First-principles data

Task: estimate the r2SCAN result for Cu$_5$ScY$_4$ [P4/mmm].
Answer: G 38.7 GPa, Young's modulus of elasticity 99.6 GPa, transverse contraction ratio 0.29, calculated density 5.97 g/cm^3, bulk modulus under hydrostatic loading 78.2 GPa and elastic anisotropy index Aᵁ 0.01

Q: What does r2SCAN+rVV10 give for Y$_5$SiTe$_5$ [C2/m]?
A: The G is 35 GPa and the Young's modulus of elasticity is 87 GPa.

Q: What does r2SCAN give for Zn$_2$RhSr$_2$ [C2/m]?
A: The G is 17.5 GPa, the Young's modulus of elasticity is 45.7 GPa, the transverse contraction ratio is 0.30, the calculated density is 5.31 g/cm^3, the bulk modulus under hydrostatic loading is 37.8 GPa and the elastic anisotropy index Aᵁ is 0.44.

Task: estimate the r2SCAN+U result for SnFeZnLaO$_6$ [Pc].
Answer: G 58.8 GPa, Young's modulus of elasticity 156 GPa, transverse contraction ratio 0.32, calculated density 6.39 g/cm^3, bulk modulus under hydrostatic loading 137 GPa and elastic anisotropy index Aᵁ 0.81

Q: What does r2SCAN give for Hf$_2$Se [P6$_3$/mmc]?
A: The G is 74 GPa and the Young's modulus of elasticity is 185 GPa.

Task: estimate the r2SCAN result for hcp Pr.
Answer: G 13.0 GPa, Young's modulus of elasticity 32.7 GPa, transverse contraction ratio 0.26, calculated density 6.25 g/cm^3, bulk modulus under hydrostatic loading 22.0 GPa and elastic anisotropy index Aᵁ 0.14
Experimentally, Pr (4-layer polytype, P63/mmc) has a shear modulus of 14.8 GPa (single crystal, Hill average of measured single-crystal constants). Experimentally, Pr (hexagonal, P63/mmc) has a density of 6.78 g/cm³ (293 K, X-ray diffraction) and a bulk modulus of 28.8 GPa. Experimentally, Pr (α, dhcp, P63/mmc) has a Young's modulus of 37.3 GPa (300 K). Experimentally, Pr (α, double close-packed hexagonal, P63/mmc) has a Poisson's ratio of 0.289.

Q: What does r2SCAN give for RbLaTa2O7 [P4/mmm]?
A: The G is 31.9 GPa, the Young's modulus of elasticity is 85.2 GPa, the transverse contraction ratio is 0.34, the calculated density is 6.87 g/cm^3, the bulk modulus under hydrostatic loading is 81.7 GPa and the elastic anisotropy index Aᵁ is 13.

Task: estimate the r2SCAN result for Zr$_2$GaScNaN$_5$ [R3m].
Answer: G 98 GPa and Young's modulus of elasticity 243 GPa

Task: estimate the r2SCAN+U result for Ni$_3$Ca$_2$O$_8$ [C2/m].
Answer: G 60.9 GPa, Young's modulus of elasticity 161 GPa, transverse contraction ratio 0.32, calculated density 4.44 g/cm^3, bulk modulus under hydrostatic loading 146 GPa and elastic anisotropy index Aᵁ 0.76

Q: What does r2SCAN give for Mn$_3$VTiZr [P4mm]?
A: The G is 51 GPa and the Young's modulus of elasticity is 125 GPa.

Q: What does r2SCAN give for V$_2$Be$_3$O$_8$ [R3]?
A: The G is 52 GPa and the Young's modulus of elasticity is 131 GPa.

Q: What does r2SCAN give for Al$_2$Sc$_2$C$_3$ [R$\bar{3}$m]?
A: The G is 127 GPa and the Young's modulus of elasticity is 302 GPa.

Q: What does r2SCAN+U give for ordered Mg$_{0.5}$Zn$_{0.5}$Fe$_2$O$_4$ [R3m]?
A: The G is 78.7 GPa, the Young's modulus of elasticity is 207 GPa, the transverse contraction ratio is 0.31, the calculated density is 4.92 g/cm^3, the bulk modulus under hydrostatic loading is 183 GPa and the elastic anisotropy index Aᵁ is 0.32.

Q: What does r2SCAN+rVV10 give for IrNi$_2$Te$_6$ [P$\bar{3}$1m]?
A: The G is 25.7 GPa, the Young's modulus of elasticity is 66.2 GPa, the transverse contraction ratio is 0.29, the calculated density is 8.46 g/cm^3, the bulk modulus under hydrostatic loading is 44.6 GPa and the elastic anisotropy index Aᵁ is 2.0.

Task: estimate the r2SCAN result for Mn2CoRh9 [P4/mmm].
Answer: G 121 GPa, Young's modulus of elasticity 308 GPa, transverse contraction ratio 0.27, calculated density 11.2 g/cm^3, bulk modulus under hydrostatic loading 226 GPa and elastic anisotropy index Aᵁ 0.63

Task: estimate the r2SCAN result for ordered Mg$_{0.5}$Cd$_{0.5}$GeAs$_2$ [I$\bar{4}$].
Answer: G 30 GPa and Young's modulus of elasticity 78 GPa